When Br₆HfHg₃Se₂ (space group P2₁/c) is calculated with HSE06, the a-axis lattice constant is 7.167 Å, the unit-cell edge length b is 7.813 Å, the lattice parameter c is 13.72 Å, the D_calc is 6.128 g/cm3, the mean NN distance is 2.572 Å and the β angle of the conventional unit cell is 90.55 degrees.

Experiment gives PdTi (Pmma) a = 4.55 Å (powder, X-ray diffraction, on the paper's own axes). When B19 PdTi is calculated with rev-vdW-DF2, the a-axis lattice constant is 4.561 Å, the unit-cell edge length b is 2.776 Å and the lattice parameter c is 4.865 Å.

In the lab, GdPt2 (Fd-3m) shows a = 7.577 Å (C15 Cu2Mg type). When cubic Laves phase GdPt₂ is calculated with HSE06+D3, the a-axis lattice constant is 7.552 Å.

As measured, Ge2N2O (Cmc21) has a = 9.312, b = 5.755, c = 5.105 Å (time-of-flight neutron diffraction, on the paper's own axes). We ran HSE06 on Ge₂N₂O (space group Cmc2₁) (-1.5% uniaxial deformation along [100]) and found that its a-axis lattice constant is 9.211 Å, its unit-cell edge length b is 5.810 Å, its lattice parameter c is 5.136 Å, its D_calc is 4.574 g/cm3, its mean NN distance is 1.775 Å and its minimum first-shell distance around O is 1.747 Å.

When Rb2Co2NiS4 (space group Fmmm) is calculated with r²SCAN, the a-axis lattice constant is 5.770 Å, the unit-cell edge length b is 9.895 Å and the lattice parameter c is 14.01 Å.

Measurements on CdSb (Pbca) find a = 6.47 Å (300 K, on the paper's own axes). We ran HSE06 on cadmium antimonide (CdSb) (space group Pbca) and found that its a-axis lattice constant is 6.523 Å, its unit-cell edge length b is 8.337 Å and its lattice parameter c is 8.647 Å.

We ran r²SCAN on V substituting for Pd in pyrite-type PdN2 (space group Pa-3) (1 in 16) and found that its a-axis lattice constant is 4.990 Å and its ⟨dNN⟩ (dopant site, 6-fold coordination) is 2.152 Å.

Experimentally, InTe (I4/mcm) has a = 8.437, c = 7.139 Å (TlSe type, tetragonal). We ran r²SCAN on tetragonal InTe (space group I4/mcm) and found that its a-axis lattice constant is 8.604 Å and its lattice parameter c is 7.208 Å.

Experimentally, SiZr (Cmcm) has a = 3.752, b = 9.9, c = 3.749 Å (powder, Debye-Scherrer X-ray diffraction, on the paper's own axes). Experimentally, SiZr (Pnma) has a density of 5.6 g/cm³. When β-SiZr (space group Cmcm) is calculated with r²SCAN, the a-axis lattice constant is 3.770 Å, the unit-cell edge length b is 9.945 Å, the lattice parameter c is 3.759 Å, the D_calc is 5.623 g/cm3, the mean NN distance is 2.590 Å and the minimum first-shell distance around Zr is 2.745 Å.

When W5MoN6 (space group P-62m) is calculated with r²SCAN, the a-axis lattice constant is 4.936 Å, the lattice parameter c is 5.782 Å, the D_calc is 14.96 g/cm3 and the mean NN distance is 2.179 Å.

When indium gallium aluminum phosphide (In₂Ga₄AlP₇) (space group Imm2) (+1% uniaxial deformation along [100]) is calculated with r²SCAN, the a-axis lattice constant is 3.979 Å, the unit-cell edge length b is 3.942 Å, the lattice parameter c is 39.08 Å, the D_calc is 4.076 g/cm3, the mean NN distance is 2.410 Å and the minimum first-shell distance around Ga is 2.381 Å.

We ran PBEsol on Ca4FeNi2C5 (space group C2/m) (+1.5% biaxial strain in the (001) plane) (remark: not the ground state) and found that its a-axis lattice constant is 11.15 Å, its unit-cell edge length b is 3.790 Å, its lattice parameter c is 9.585 Å, its D_calc is 3.517 g/cm3, its mean NN distance is 1.888 Å and its minimum first-shell distance around Ca is 2.526 Å.

We ran PBEsol on Al₃As₄In₂P (space group Imm2) and found that its a-axis lattice constant is 4.096 Å, its unit-cell edge length b is 4.106 Å, its lattice parameter c is 28.95 Å, its D_calc is 4.375 g/cm3, its mean NN distance is 2.476 Å and its minimum first-shell distance around Al is 2.406 Å.

We ran r²SCAN on Y₃LuCo₄ intermetallic (space group Cm) (at p = 2.5 GPa) and found that its a-axis lattice constant is 8.076 Å, its unit-cell edge length b is 7.605 Å, its lattice parameter c is 5.365 Å, its D_calc is 7.367 g/cm3, its mean NN distance is 2.512 Å and its minimum first-shell distance around Co is 2.189 Å.

We ran HSE06 on a Ru_Zn center in O₄SiZn₂ phase II (1 of 16 replaced) and found that its a-axis lattice constant is 7.076 Å, its lattice parameter c is 6.447 Å, its ⟨dNN⟩ (dopant site, 4-fold coordination) is 2.072 Å and its relative change in volume per atom is 0.915 %.

We ran r²SCAN on TaNb2MoW12 (space group Fmmm) (at 4 GPa) and found that its a-axis lattice constant is 6.342 Å, its unit-cell edge length b is 9.000 Å, its lattice parameter c is 17.93 Å, its D_calc is 17.32 g/cm3, its mean NN distance is 2.731 Å and its minimum first-shell distance around Ta is 2.753 Å.

We ran r2SCAN+rVV10 on HfTeH2 (space group R-3m) and found that its a-axis lattice constant is 3.578 Å, its lattice parameter c is 31.61 Å, its D_calc is 8.760 g/cm3 and its mean NN distance is 2.260 Å.

When NbWMoMn intermetallic (space group Imm2) is calculated with r²SCAN, the a-axis lattice constant is 4.387 Å, the unit-cell edge length b is 4.393 Å, the lattice parameter c is 6.209 Å, the D_calc is 11.87 g/cm3, the mean NN distance is 2.687 Å and the average distance between Mn and its 8 nearest neighbours is 2.688 Å.

When RbLiWO4 (space group I-4) is calculated with r²SCAN, the a-axis lattice constant is 5.775 Å, the lattice parameter c is 7.827 Å, the D_calc is 4.329 g/cm3 and the mean NN distance is 1.966 Å.

When Mg2Ni2Si3 (space group C2/m) (+1% uniaxial strain along [100]) is calculated with r²SCAN, the a-axis lattice constant is 9.273 Å, the unit-cell edge length b is 3.766 Å, the lattice parameter c is 6.291 Å, the D_calc is 4.251 g/cm3, the mean NN distance is 2.381 Å and the minimum first-shell distance around Mg is 2.578 Å.

We ran r²SCAN on Sn3Ge8Si (space group P3m1) and found that its a-axis lattice constant is 4.146 Å, its lattice parameter c is 20.57 Å, its D_calc is 5.235 g/cm3, its mean NN distance is 2.499 Å, its minimum first-shell distance around Sn is 2.588 Å and its d_max from Sn to its first coordination shell is 2.662 Å.

Experiment gives TiZn2 (P63/mmc) a = 5.064, c = 8.21 Å (MgZn2 type (C14), X-ray diffraction). We ran PBEsol on C14 TiZn2 (space group P63/mmc) and found that its a-axis lattice constant is 4.993 Å, its lattice parameter c is 8.022 Å, its D_calc is 6.850 g/cm3, its mean NN distance is 2.592 Å and its shortest interatomic distance d_min is 2.420 Å.

When Ta₂TiCo₉ intermetallic (space group P3̄m1) (-1.5% equibiaxial strain in (0001)) is calculated with r²SCAN, the a-axis lattice constant is 4.989 Å, the lattice parameter c is 6.250 Å, the D_calc is 11.59 g/cm3, the mean NN distance is 2.486 Å, the minimum first-shell distance around Co is 2.478 Å and the d_max from Co to its first coordination shell is 2.558 Å.

When Ni6Cu5Al (space group Immm) (-2% uniaxial strain along [010]) is calculated with r²SCAN, the a-axis lattice constant is 3.621 Å, the unit-cell edge length b is 6.729 Å, the lattice parameter c is 10.83 Å, the D_calc is 8.770 g/cm3, the mean NN distance is 2.458 Å and the minimum first-shell distance around Ni is 2.450 Å.

In experiments on unstrained AgAlSe2 (I-42d), a = 5.968 Å. In experiments on unstrained AgAlSe2 (chalcopyrite, I-42d), the density is 5.07 g/cm³ (X-ray). We ran HSE06 on chalcopyrite AgAlSe₂ (-1.6% uniaxial deformation along [110]) and found that its a-axis lattice constant is 5.956 Å, its lattice parameter c is 11.10 Å, its D_calc is 4.941 g/cm3, its mean NN distance is 2.459 Å, its minimum first-shell distance around Ag is 2.659 Å and its d_max from Ag to its first coordination shell is 2.666 Å.

When a Li_Mg center (next to 2 Ag, 9 Mg and 3 Rh) in Mg₃RhAg intermetallic (space group C2/c) (1 of 18 replaced) is calculated with r²SCAN, the a-axis lattice constant is 4.552 Å, the unit-cell edge length b is 16.40 Å, the lattice parameter c is 4.569 Å, the ⟨dNN⟩ (dopant site, 14-fold coordination) is 3.032 Å and the relative change in volume per atom is -0.816 %.

We ran HSE06 on hafnium vanadium oxide (HfVO₄) (space group C2/m) (+1.6% equibiaxial strain in (001)) and found that its a-axis lattice constant is 12.86 Å, its unit-cell edge length b is 3.915 Å, its lattice parameter c is 6.566 Å, its D_calc is 6.177 g/cm3, its mean NN distance is 1.892 Å and its minimum first-shell distance around V is 1.661 Å.

When hafnium titanium nitride (HfTiN₂) (space group P6₃/mmc) is calculated with r²SCAN, the a-axis lattice constant is 3.094 Å and the lattice parameter c is 10.31 Å.

We ran r²SCAN on CoTiRhSe4 (space group Cm) and found that its a-axis lattice constant is 13.24 Å, its unit-cell edge length b is 3.650 Å, its lattice parameter c is 6.089 Å, its D_calc is 6.658 g/cm3, its mean NN distance is 2.463 Å and its β angle of the conventional unit cell is 117.0 degrees.

We ran r²SCAN on a Ni_Pd center (12-fold site) in YPd₅Al intermetallic (space group P4/mmm) (1 of 20 replaced) and found that its a-axis lattice constant is 4.076 Å, its lattice parameter c is 7.012 Å, its ⟨dNN⟩ (dopant site, 12-fold coordination) is 2.865 Å and its relative change in volume per atom is -0.769 %.

As measured, YAsO4 (I41/amd) has a = 7.044, c = 6.248 Å (zircon). When zircon-type YAsO4 (space group I41/amd) is calculated with PBE, the a-axis lattice constant is 7.140 Å and the lattice parameter c is 6.337 Å.

When BiInSb₂Te₆ (space group C2) (Imm2 site ordering, fraction of unlike pairs = 67%) is calculated with PBEsol, the a-axis lattice constant is 7.584 Å, the unit-cell edge length b is 22.51 Å, the lattice parameter c is 4.420 Å, the D_calc is 7.114 g/cm3 and the mean NN distance is 3.088 Å.